DFT results

[r²SCAN] CaZrSiO5 (space group C2/c): volume = 13 Å3/atom
[r²SCAN] Rh5MgAl4 (space group P4/mmm): volume = 13 Å3/atom
[r2SCANh] Lu2MgTaO5N (space group P21): volume = 12 Å3/atom
[r²SCAN] Sr3Ta4O12 (space group Im-3): volume = 13 Å3/atom
[r²SCAN] Mg6PtIn3 (space group Pnnm): volume = 22 Å3/atom
[GGA-PBEsol] Ba3MnSb2O6 (space group P-3m1), at 9 GPa: volume = 15 Å3/atom
[r2SCAN+rVV10] Mg2Ga2Se2S3 (space group P-3m1): volume = 21 Å3/atom
[GGA-PBEsol] MgHgTe2 (space group Pmn21): volume = 34 Å3/atom
[r2SCAN+rVV10] Cs6HgCl8 (space group R-3): volume = 36 Å3/atom
[DFT-LDA] LaCu2Si2 (space group Fmmm): volume = 16 Å3/atom
[r2SCAN+U] chromium orthoborate (space group R-3c): volume = 9 Å3/atom [experiment: volume = 8.59 Å³/atom (diffraction)]
[BEEF-vdW] PdAgO2 (space group Pmmm), +2% biaxial strain in the (001) plane: volume = 15 Å3/atom
[r²SCAN] CaZrSiGeO7 (space group P1), under biaxial strain of -1.6% in the (001) plane: volume = 13 Å3/atom
[r2SCAN+rVV10] Rb3Tl3CaCl8 (space group R-3m): volume = 35 Å3/atom
[GGA-PBEsol] copper niobium sulfide (space group I-42m): volume = 18 Å3/atom [experiment: Cu3NbS4 (P-43m): volume = 20.80 Å³/atom (294 K, diffraction)]
[MACE-MPA-0 (machine-learned potential)] Pr2Fe2O3Se2 (space group I4/mmm) (remark: doubtful: it relaxed to a cell whose proportions differ from the given one's by over 8%): volume = 18 Å3/atom